Simulation summary

According to DFT-PBEsol, RbScZnBr₄Cl₂ in C2 has a volume of 32 Å³ per atom.
At the DFT-r2SCAN level, TiPtGa₂ in P4/mmm shows a volume of 15 Å³ per atom.
At the r2SCANh level, YBi17Sc6O36 in P1 shows a volume of 16 Å³ per atom.
According to DFT-r2SCAN, Y₂Co₄InGe₃ in P4̄m2 has a volume of 17 Å³ per atom.
According to r2SCAN+rVV10, RbAg₂IrCl₆ in R3̄ has a volume of 28 Å³ per atom.
According to r2SCAN+rVV10, hexagonal GST-147 in P3̄m1 (no spin) has a volume of 32 Å³ per atom.
According to r2SCAN+rVV10, SrZnSbI in R3̄m has a volume of 33 Å³ per atom.
At the DFT-r2SCAN level, CePdAsO in P4/nmm shows a volume of 18 Å³ per atom.
At the MS-PBEl level, Mg₃AuAg₂ in P4/mmm shows a volume of 18 Å³ per atom.
Experimentally, Ba2B10O17 (P-1) has a volume of 10.64 Å³/atom (296 K, diffraction). According to DFT-HSE06, Ba₂B₁₀O₁₇ in P1̄ (remark: it relaxed far from the starting structure) has a volume of 11 Å³ per atom.
According to DFT-HSE06, Ga₄BP₄Sb in R3m (at 6 GPa) has a volume of 19 Å³ per atom.
According to DFT-PBEsol, Nb₂AuC in P6₃/mmc has a volume of 15 Å³ per atom.